Cr$_{2}$Co$_{2}$NiPt$_{3}$ (Fmmm, no. 69) by HSE06 (remark: doubtful: the cell isn't fully relaxed) → net spin moment 1.57 μ_B/atom
ordered Sn$_{0.5}$Ge$_{0.25}$Si$_{0.25}$ (I$\bar{4}$2d, no. 122), at 300 K by r²SCAN → Λ$_{median}$ of heat-carrying phonons 2000 nm, median phonon group velocity (heat-carrying modes) 2.5 km/s, median phonon scattering time for heat-carrying modes 720 ps
RbBiMnSe$_{3}$ (P2$_{1}$/m, no. 11) by r²SCAN+rVV10 → electron effective mass along b 0.25 mₑ, electron effective mass at 10° from [101] 0.91 mₑ, electron effective mass at 7° from [10$\bar{1}$] 4.8 mₑ
Cu3Au-type HfRh$_{3}$ by r²SCAN → V/N 15.0 Å3/atom [experimental value: volume 14.96 Å³/atom (diffraction)]